Computed values

We ran DFT (r2SCAN) on Pd2ZrS4 (I41/a) and found that its crystallographic density D_x is 5.67 g/cm3, its energy above the convex hull of competing phases is 33 meV per atom and its E_coh is 4.67 eV atom⁻¹.
When Ti3Pd5 intermetallic (No. 123) is calculated with r2SCAN, for the best-conducting or the mean polarisation (remark: above a zero of ε1 at 1.42 eV that is too damped to count), the lowest plasmon energy ħω_p (highest-conductivity or averaged polarization) is 10.89 eV.
When BaIn4 intermetallic (No. 139) is calculated with phonons alone in PBEsol, at 300 K, the electron mean free path at 300 K is 11.9 nm.
When TiRhP (titanium rhodium phosphide) (No. 62) (without spin polarization) is calculated with DFT (r2SCAN), the bulk modulus K is 222 GPa.
We ran hybrid DFT (HSE06) on strontium tellurite (No. 160) and found that its theoretical minimum vertical gap between the valence and conduction bands is 2.73 eV, its crystallographic density D_x is 4.63 g/cm3 and its energy above the convex hull of competing phases is 189 meV per atom. In the lab, SrTeO3 (phase not stated) shows a density of 4.82 g/cm³.
We ran DFT (r2SCAN) on Mn4Ni3Cu3Al2 (P-6m2) and found that its ΔH_f is -0.3 eV atom⁻¹.
We ran r2SCAN+rVV10 on RbNaP2O6 (P1) and found that its crystallographic density D_x is 2.92 g/cm3 and its E_coh is 5.05 eV atom⁻¹.
We ran DFT (PBEsol) on tantalum phosphide (No. 43) and found that its Hill-averaged shear modulus G_H is 130.2 GPa, its E_VRH is 326.3 GPa, its polycrystalline Poisson's ratio ν (Hill average) is 0.253, its longitudinal sound velocity v_l (polycrystalline) is 5.882 km/s, its v_t (polycrystal) is 3.382 km/s and its θ_D^el is 448.9 K.
When CaGe (calcium germanide) (No. 63) is calculated with DFT (PBE), the electronic density of states near the Fermi level (within about 0.2 eV) is 0.424 states/eV per atom.
We ran DFT (r2SCAN) on Cs1 F13 Sb4 (No. 5) and found that its ΔH_f is -2.6 eV atom⁻¹.
When cadmium aluminum selenide (No. 38) is calculated with HSEsol, the cell volume per atom is 25 Å³ per atom. When CdAl2Se4 (I-4) is measured, the volume is 25.20 Å³/atom (diffraction).
We ran DFT (PBEsol) on B2 ScAg (Pm-3m) and found that its thermal pressure coefficient at 300 K (PBEsol) is 3.76 MPa/K and its magnitude of the PBEsol isochoric thermal pressure coefficient γ_V at 300 K is 3.76 MPa/K.
When platinum(II) sulfide (No. 131) (under 6 GPa pressure) is calculated with PBEsol+SOC, the theoretical band gap is 0.4 eV. When PtS (P42/mmc) at ambient pressure is measured, the optical gap is 0.8 eV (298 K).
We ran DFT (r2SCAN) on BaV2F6 (barium vanadium fluoride) (No. 193) and found that its largest local moment is 2.26 μB, its spontaneous magnetization is 0.00 T and its magnetic energy difference ΔE = E_other − E_FM (lowest-energy other order) is -27 meV per magnetic atom.
When Na2AuAs (sodium gold arsenide) (No. 63) is calculated with HSEsol, the ΔH_f is -0.5 eV atom⁻¹.
We ran DFT (r2SCAN) on LiPt2Zn intermetallic (No. 160) and found that its magnetization M is 0.0 μB/atom.